DFT results

GGA-PBEsol predicts that AgCuF6 (R-3) has a calculated band-gap energy of 0.00 eV.
r²SCAN gives Ag2MoI4O14 (C2/c) a calculated band-gap energy of 2.12 eV.
at 0 K, r²SCAN gives ordered Na2Ga0.5Al0.5TaO5 (Cc, no. 9) a maximum clamped Pockels coefficient r^S of 36.11 pm/V, a max. n³r^S/ε (ε parallel to the field) of 7.65 pm/V and a clamped Pockels figure of merit n³r maximised over direction of 246.5 pm/V.
r²SCAN gives HfCo2Au (P4/mmm, no. 123) an optical reflectivity R at 450 nm of 58 %, an optical reflectivity R at 550 nm of 60 %, an optical reflectivity R at 633 nm of 59 % and an optical reflectivity R at 650 nm of 59 %.
r²SCAN+U predicts that BaCeI4 (C2/c, no. 15) has an elastic stiffness constant C11 of 42.9 GPa, an elastic stiffness constant C12 of 8.1 GPa, an elastic stiffness constant C13 of 9.7 GPa, an elastic stiffness constant C22 of 37.3 GPa, an elastic stiffness constant C23 of 11.4 GPa and an elastic stiffness constant C33 of 43.0 GPa.
r²SCAN gives Y5CoIn2 (Pbam, no. 55) an average volume of yttrium atoms by Bader partitioning of 19.6 Å^3, an average volume of cobalt atoms by Bader partitioning of 34.4 Å^3 and an average volume of indium atoms by Bader partitioning of 40.3 Å^3.
r²SCAN+U predicts that marokite (CaMn2O4) has a V/N of 10.9 A^3/atom. When it is measured, the volume is 10.89 Å³/atom (293 K, diffraction).
PET-MAD-S 1.6 (machine-learned potential) predicts that Cd2ZnTe3 (C2, no. 5) has a V/N of 32.8 A^3/atom.
r²SCAN+rVV10 shifted to the HSE06 gap predicts that Cs2GeB4S9 (C2, no. 5) has a direct-transition absorption onset at α = 1 × 10⁴ cm⁻¹ of 3.48 eV, a calculated optical absorption onset relative to Eg of 0.31 eV, a direct-transition absorption onset at α = 10 × 10⁴ cm⁻¹ of 4.02 eV, a linear absorption coefficient (direct transitions, 589 nm) of 0.00 per μm and an ideal PCE at 0.5 μm absorber thickness (direct transitions only) of 1.3 %.
r²SCAN+rVV10 shifted to the HSE06 gap predicts that RbAg5Cl8 (P-1) has a calculated optical absorption onset relative to Eg of 0.06 eV, a direct-transition absorption onset at α = 10 × 10⁴ cm⁻¹ of 0.57 eV and an ideal PCE at 0.5 μm absorber thickness (direct transitions only) of 14.7 %.
r²SCAN+rVV10 gives a-Si66B34 (at.%, density 2.258 g/cm³) (remark: a learned potential made the glass) a 300 K min. thermal conductivity (Cahill-Pohl) of 1.2 W/mK, a κ_min (Cahill-Pohl, high-T limit) of 1.5 W/mK, a longitudinal speed of sound of 8.15 km s⁻¹ and a transverse sound velocity of 4.88 km s⁻¹.
r²SCAN predicts that ZnBeVBO6 (C2) has a modulus of elasticity in shear of 62 GPa and a Young's modulus E of 157 GPa.
r²SCAN predicts that SrLa4Ag5 (P4/mmm, no. 123) has a wavelength of the dip in reflectivity of 600 nm and a reflectance at the dip of 49 %.
r²SCAN+D3(BJ) predicts that CuZrF6 (I4/m, no. 87) has a formation enthalpy of -3.16 eV atom⁻¹.
r²SCAN gives Ca2IrCuGa (Imm2, no. 44) a magnitude of e²qQ/h at the Cu site of 45.1 MHz, a max. NQR freq. (Cu) of 23.7 MHz, a Vzz(Ga) of 10.7 ×10²¹ V/m², an EFG asymmetry parameter η at the Ga site of 0.52, a magnitude of e²qQ/h at the Ga site of 44.3 MHz and a max. NQR freq. (Ga) of 23.1 MHz.
HSE predicts that the (11-20) surface of ordered In0.5Al0.5As0.5Sb0.5 (P3m1, no. 156) (6.5 Å film) has a surface ionization potential of 5.43 eV.
HSE06+BSE predicts that SrO2 (Pnma, no. 62) (+1% biaxial strain in the (010) plane) has a binding energy of the lowest Q = 0 exciton of 2.754 eV.
r²SCAN gives CaPd6Si4 (P-6m2) an unscreened Drude plasma frequency ħω_p of 3.74 eV, a lowest of the three principal unscreened plasma energies of 3.54 eV, a position of the lowest plasmon resonance of 17.79 eV, a Q_LSP (−ε′/ε″) at 633 nm of 0.08, a solar energy absorption of an opaque layer of 42 % and a light transmittance τv of a 10 nm layer of 31 %.
r²SCAN+rVV10 predicts that K3TaS4 (Pnma, no. 62) has an rms displacement of K along the a axis at 298 K of 0.156 Å, a b-axis RMS displacement of K at 298 K of 0.197 Å, a square root of the c-axis mean-square displacement (MSD) of K at 298 K of 0.163 Å, an rms displacement of Ta along the a axis at 298 K of 0.111 Å, a b-axis RMS displacement of Ta at 298 K of 0.133 Å and a square root of the c-axis mean-square displacement (MSD) of Ta at 298 K of 0.114 Å.
r²SCAN gives MgRuP (Pnma) an elastic stiffness constant C44 of 72.9 GPa, an elastic stiffness constant C55 of 84.1 GPa and an elastic stiffness constant C66 of 64.3 GPa.
r²SCAN + spin-orbit coupling predicts that positive charge carriers (holes) in Si5O(PO4)6 (R-3, no. 148) (remark: The holes are so heavy that they may hop rather than move in bands, which the calculation assumes) has a Seebeck coefficient at 600 K and a carrier concentration of 1e+18 cm⁻³ of 785 uV/K, a Seebeck coefficient at 600 K and a carrier concentration of 1e+19 cm⁻³ of 587 uV/K, a Seebeck coefficient at 600 K and a carrier concentration of 1e+20 cm⁻³ of 388 uV/K and a Seebeck coefficient at 600 K and a carrier concentration of 1e+21 cm⁻³ of 187 uV/K.
r²SCAN+rVV10 gives NdGa2 (10-12)/ZnRh2O4 (100) (remark: this method failed a lab check: work of separation) a work of interfacial separation of 4.38 J/m^2.
evGW@r²SCAN gives Ba3ZnO4 (Cmmm, no. 65) a calculated band-gap energy of 3.09 eV.
r²SCAN predicts that Zr2Nb2Pd (I4/mmm) has a real permittivity ε′ at 633 nm of -7.4 and an imaginary part of the dielectric function at 633 nm of 28.